[r2SCAN+rVV10] tetragonal V₂WO₆ (space group No. 136): largest site-resolved magnetic moment = 1.41 μ_B, magnetization = 0.00 T, lowest energy among non-FM spin configurations, referenced to FM = -24 meV per magnetic atom; vs measured: ordered moment 0.9 μB (for V, neutron powder diffraction)
[AFQMC on cohesion (with the RPA's size correction)] monoclinic SbO(AsO₄) (space group No. 15): E_coh (AFQMC) = 4.18 eV/atom, relative correlation contribution to the cohesive energy = 55 %
[PET-OMat-S (machine-learned potential)] tetragonal LaIrSi₃ (space group No. 107), -1% biaxial strain in the (001) plane: average volume per atom = 18.0 Å³ per atom; vs measured: unstrained LaIrSi3 (I4mm): volume 18.04 Å³/atom (diffraction)
[GGA-PBEsol] Al3P2As (space group I-4m2): average volume per atom = 21.3 Å³ per atom
[r²SCAN] hexagonal TaB₂, at 2 GPa: average DOS within approximately ±0.2 eV of the Fermi level = 0.315 states/eV per atom, Fermi-surface average of vF = 9.152 10⁵ m/s, direction-averaged ωp = 9.400 eV, free-carrier plasma energy in the ab plane = 9.257 eV, ωp ∥ c = 9.680 eV, (ρλ)_avg over directions = 5.701 10⁻¹⁶ Ω m²
[r2SCAN+rVV10] tetragonal Mn₃Cu₄Be₂Bi (space group No. 129): calculated density = 7.80 g/cc, formation energy ΔEcp relative to the most competing phases = 117 meV/atom, E_coh = 3.70 eV/atom, density of states at the Fermi level = 0.44 per eV per atom
[r²SCAN] triclinic Li₃BAs₂Se₈ (space group No. 1): calculated density = 3.94 g/cc, E_coh = 3.10 eV/atom
[r²SCAN] monoclinic Ba₂SrWO₆ (space group No. 12): average volume per atom = 15.8 Å³ per atom